Formula; Symmetry; System; Functional; Remark; Formation energy [eV per atom]; measured
scandium iron sulfide Sc3FeS6; #148; FM state; HSE06 hybrid DFT; doubtful: it includes the strain energy of another functional's geometry; -1.57; -
Cu12Sb4S13 tetrahedrite; -; -; rev-vdW-DF2; -; -0.27; formation enthalpy = -929.8 kJ/mol, or -0.3323 eV/atom (powder, 298 K, EMF with a Cu+ solid electrolyte)
Hf8Cr intermetallic; #139; -; WC; doubtful: it includes the strain energy of another functional's geometry; 0.19; -
Pd3ZnIn3; R-3m; -; r2SCAN meta-GGA; -; -0.46; -
SrSiN2; Cmce; -; r2SCAN meta-GGA; -; -1.39; -
Li2Ta2SeO3; #156; -; HSE06 hybrid DFT; -; -1.93; -
copper nickel tungsten sulfide Cu2NiWS6; #4; -; r2SCAN+rVV10; -; -0.45; -
PuS2Cl2; #12; -; r2SCAN+rVV10; -; -1.66; -
Ca2LaSn; P4/mmm; -; r2SCAN meta-GGA; -; -0.48; -
Fr2Ni3Se4; Fmmm; -; r2SCAN+rVV10; -; -0.75; -
Rb3NaCe2S6; C2/m; -; r2SCAN+rVV10; -; -1.82; -
zinc-blende MgSe; -; -; HSE06+D3; -; -1.40; MgSe (NaCl type (B1), Fm-3m): formation enthalpy = -272 kJ/mol (298 K)
WSTe; #187; -; RPA@PBEsol; doubtful: it includes the strain energy of another functional's geometry; -0.46; -
CuHgSCl; Pmma; -; r2SCAN+rVV10; -; -0.50; -
CaSc2Pt3 intermetallic; #123; -; SCAN; doubtful: it includes the strain energy of another functional's geometry; -1.34; -
lutetium carbide Lu2C; #164; -; DFT (PBEsol); -; -0.35; -